First-principles data

Crystal & Space group & Case & Functional & Remark & Result & experiment \\
\hline
(100) MoW2Ta3 surface & P2/m, No. 10 & 8.4 Å thick layer & DFT-PBEsol & - & work function 3.97 eV & - \\
GaSc5N6 & P2/m, No. 10 & - & DFT-HSE06 & - & calculated band gap 1.35 eV & - \\
AgSr2LiO4 & P4/mmm, No. 123 & uniaxial strain ∥ [001]: -3% & MACE-MPA-0+D3(BJ) (machine-learned potential) & without LO-TO splitting & highest zone-center phonon 546 cm⁻¹ & - \\
Ce2CsCl6 & P-31m, No. 162 & - & r2SCAN+U shifted to the HSE06 gap & - & refractive index at long wavelengths 2.10; electronic permittivity 4.43; refractive index at 589 nm 1.54; birefringence at long wavelengths 1.138; birefringence at 589 nm 0.292; onset of direct absorption at 1 per μm 0.86 eV & - \\
ScNdO3 & Pnma, No. 62 & structure from r2SCAN relaxation & DD-r2SCANH & 4f levels left out & calculated least direct gap 7.02 eV & ScNdO3 (Pnma): band gap = 5.52 eV (film, ellipsometry) \\
ZrY2O5 & Pnma, No. 62 & - & DFT-r2SCAN & - & electron density of states mass 0.79 m_e; effective density of conduction states at 300 K 1.8e+19 per cm³; distance to the next conduction band 0.73 eV; hole mass 1.5 m_e; hole density of states mass 1.4 m_e; effective density of valence states at 300 K 4.1e+19 per cm³ & - \\
Ge3BrCl5 & C2/m, No. 12 & - & r2SCAN+rVV10 & - & formation energy -0.82 eV per atom & - \\
Mn8Sr16O29 & P1, No. 1 & - & r2SCAN+U & - & elastic constant (C24) 4.5 GPa; elastic constant (C25) 0.8 GPa; elastic constant (C26) -6.5 GPa; elastic constant (C34) 4.0 GPa; elastic constant (C35) 1.6 GPa; elastic constant (C36) -1.8 GPa & - \\
(010) GaNa3F6 surface & P21/c, No. 14 & top layer F, then F & DFT-r2SCAN & - & outer atoms move out from slab middle (F) -0.17 Å & - \\
MgSeO4 & Pnma & F on O's site, site 8d at 0.12 0.05 0.33, in equilibrium with the phases into which the crystal would decompose & r2SCAN with HSE06 band edges & - & formation energy with Fermi level in mid gap 2.00 eV & - \\
Ba3Al2P4 & C2/c & electrons & HSE06+SOC & - & Seebeck coefficient at 900 K (doping 1e+18 per cm³) -693 μV/K; Seebeck coefficient at 900 K (doping 1e+19 per cm³) -495 μV/K; Seebeck coefficient at 900 K (doping 1e+20 per cm³) -299 μV/K; Seebeck coefficient at 900 K (doping 1e+21 per cm³) -113 μV/K & - \\
Li2Si2O5 & Ccc2, No. 37 & temperature: 600 K & DFT-r2SCAN & - & lattice thermal conductivity within one 100 nm grain (a) 3.4 W/(m K); lattice thermal conductivity within one 100 nm grain (b) 2.8 W/(m K); lattice thermal conductivity within one 100 nm grain (c) 4.1 W/(m K) & - \\